First-principles data

## ClOTi [#59]
HSEsol results
unit-cell edge length a: 3.355 Å
length of lattice vector b: 3.751 Å
cell parameter along the c axis: 8.500 Å
experiment: a = 3.365 Å (short in-plane axis, on the paper's own axes)

## GeNi7 [#187], +1.2% biaxial strain in the (0001) plane
DFT (PBEsol) results
unit-cell edge length a: 4.998 Å
cell parameter along the c axis: 4.007 Å
crystal density: 9.263 g/cm³
average nearest-neighbour interatomic distance: 2.464 Å
shortest Ge–X distance (X in the first shell): 2.482 Å
longest Ge bond length in the first coordination shell: 2.499 Å

## CaF6Rh [#148]
r2SCAN meta-GGA results
unit-cell edge length a: 5.248 Å
cell parameter along the c axis: 14.64 Å
crystal density: 3.665 g/cm³
average nearest-neighbour interatomic distance: 1.958 Å

## In2Ni2Sr, (001)-oriented film, about 10 Å thick (on the ordered crystal's own axes)
DFT (PBEsol) results
unit-cell edge length a: 4.079 Å
length of lattice vector b: 10.57 Å
average nearest-neighbour interatomic distance: 2.577 Å
thickness d from the bottommost to the topmost atom: 8.780 Å

## Cd3Hg2S3Te2 [#119], -1.2% uniaxial strain along [001]
HSE06 hybrid DFT results
unit-cell edge length a: 4.396 Å
cell parameter along the c axis: 30.28 Å
crystal density: 6.185 g/cm³
average nearest-neighbour interatomic distance: 2.631 Å
shortest Te–X distance (X in the first shell): 2.794 Å
longest Te bond length in the first coordination shell: 2.799 Å

## Pb2CdS2Se [P-3m1], at 2 GPa
r2SCAN meta-GGA results
unit-cell edge length a: 4.105 Å
cell parameter along the c axis: 10.09 Å
crystal density: 7.559 g/cm³
average nearest-neighbour interatomic distance: 2.868 Å
shortest Cd–X distance (X in the first shell): 2.766 Å
longest Cd bond length in the first coordination shell: 2.766 Å

## GaPdRhTi [#119], Sn_Ga, 1 in 8
r2SCAN meta-GGA results
unit-cell edge length a: 4.002 Å
cell parameter along the c axis: 7.280 Å
mean distance between the dopant and its 12 nearest neighbours: 2.804 Å
volume change per atom: 1.402 %

## Ba4O12Ru2TaZr [#166], -1% biaxial strain in the (0001) plane
r2SCAN meta-GGA results
unit-cell edge length a: 5.822 Å
cell parameter along the c axis: 28.89 Å
crystal density: 7.143 g/cm³
average nearest-neighbour interatomic distance: 2.168 Å
shortest Ta–X distance (X in the first shell): 2.008 Å
longest Ta bond length in the first coordination shell: 2.008 Å